Comparing methods with experiment: highest zone-center phonon (calculated without LO-TO splitting)

### PtN2 (Pa-3)
| source | value | notes |
|---|---|---|
| r2SCAN+D3(BJ)-ATM | 908.7 cm⁻¹ | calculated |
| r²SCAN | 902.9 cm⁻¹ | calculated |
| GGA-PBEsol | 913.7 cm⁻¹ | calculated |
| measured | 891 cm⁻¹ | Raman |
| measured | 892 cm⁻¹ | Raman |

### spinel ZnCr2Se4
| source | value | notes |
|---|---|---|
| r²SCAN | 300 cm⁻¹ | calculated |
| PBE+U | 287 cm⁻¹ | calculated |
| measured | 300 cm⁻¹ | cubic normal spinel, single crystal, 295 K, infrared reflectivity |
| measured | 297 cm⁻¹ | infrared spectroscopy |

### HoNbO4 (C2/c)
| source | value | notes |
|---|---|---|
| r²SCAN | 813 cm⁻¹ | calculated |
| measured | 814 cm⁻¹ | fergusonite, monoclinic, powder, Raman |

### CaUO4 (R-3m)
| source | value | notes |
|---|---|---|
| GGA-PBEsol | 684.3 cm⁻¹ | calculated |
| r²SCAN | 690 cm⁻¹ | calculated |
| r2SCAN+rVV10 | 694 cm⁻¹ | calculated |
| measured | 695 cm⁻¹ | powder, micro-Raman spectroscopy |
| measured | 696 cm⁻¹ | Raman spectroscopy |

### RbBrF6 (R-3)
| source | value | notes |
|---|---|---|
| GGA-PBEsol | 554 cm⁻¹ | calculated |
| vdW-DF-C09 | 522.5 cm⁻¹ | calculated |
| SevenNet-l3i5 (machine-learned potential) | 555.5 cm⁻¹ | calculated |
| measured | 564 cm⁻¹ | powder, Raman spectroscopy at room temperature |

### KVOF4 (P21/c)
| source | value | notes |
|---|---|---|
| r²SCAN | 1074 cm⁻¹ | calculated |
| measured | 1019 cm⁻¹ | Raman |

### buetschliite (K2Ca(CO3)2)
| source | value | notes |
|---|---|---|
| GGA-PBE | 1385 cm⁻¹ | calculated |
| HSE | 1471 cm⁻¹ | calculated |
| r²SCAN | 1432 cm⁻¹ | calculated |
| measured | 1401 cm⁻¹ | Raman spectroscopy |

### M'-YTaO4 (P2/c)
| source | value | notes |
|---|---|---|
| HSE | 827 cm⁻¹ | calculated |
| r²SCAN | 815.3 cm⁻¹ | calculated |
| GGA-PBE | 786 cm⁻¹ | calculated |
| measured | 818 cm⁻¹ | M' (modified monoclinic), powder, Raman-active modes only, Raman spectroscopy |

### NaBa2IO6 (Fm-3m)
| source | value | notes |
|---|---|---|
| GGA-PBEsol | 710.8 cm⁻¹ | calculated |
| r²SCAN | 721 cm⁻¹ | calculated |
| measured | 713 cm⁻¹ | powder, Raman |
| measured | 717 cm⁻¹ | powder, Raman spectroscopy |

### HfSe3 (P21/m)
| source | value | notes |
|---|---|---|
| rVV10 | 259 cm⁻¹ | calculated |
| r2SCAN+D3(BJ) | 293.8 cm⁻¹ | calculated |
| r2SCAN+rVV10 | 292 cm⁻¹ | calculated |
| measured | 296 cm⁻¹ | Ag diatomic Se-Se stretch, Raman |
| measured | 295 cm⁻¹ | 298 K, Ag mode, Raman |

### AuCN (P6mm)
| source | value | notes |
|---|---|---|
| HSE06+D3 | 2362 cm⁻¹ | calculated |
| optB86b-vdW | 2247 cm⁻¹ | calculated |
| rev-vdW-DF2 | 2248 cm⁻¹ | calculated |
| measured | 2236 cm⁻¹ | powder, infrared spectroscopy |

### monoclinic GeP
| source | value | notes |
|---|---|---|
| r2SCAN+rVV10 | 378 cm⁻¹ | calculated |
| measured | 375 cm⁻¹ | single crystal, polarised Raman |

### C2HgN2 (I-42d)
| source | value | notes |
|---|---|---|
| PET-OMAD-S+D3(BJ) (machine-learned potential) | 2227 cm⁻¹ | calculated |
| r2SCAN+D3(BJ) | 2266 cm⁻¹ | calculated |
| r2SCAN+rVV10 | 2259 cm⁻¹ | calculated |
| measured | 2194 cm⁻¹ | infrared spectroscopy |

### K2WO4 (C2/m)
| source | value | notes |
|---|---|---|
| PET-OMAD-S (machine-learned potential) | 915.9 cm⁻¹ | calculated |
| r²SCAN | 942 cm⁻¹ | calculated |
| GGA-PBEsol | 924.5 cm⁻¹ | calculated |
| measured | 927 cm⁻¹ | powder, Raman spectroscopy |

### Gd2O3 (Ia-3)
| source | value | notes |
|---|---|---|
| r²SCAN | 567 cm⁻¹ | calculated |
| GGA-PBEsol | 557 cm⁻¹ | calculated |
| measured | 569 cm⁻¹ | powder, Raman |

### rh-In2O3
| source | value | notes |
|---|---|---|
| GGA-PBE | 566.2 cm⁻¹ | calculated |
| GGA-PBEsol | 588.8 cm⁻¹ | calculated |
| r²SCAN | 610.8 cm⁻¹ | calculated |
| measured | 590.3 cm⁻¹ | powder, room-temperature Raman scattering |
| measured | 590 cm⁻¹ | the highest Raman-active mode, of Eg symmetry, at room temperature, by Raman scattering, on a powder |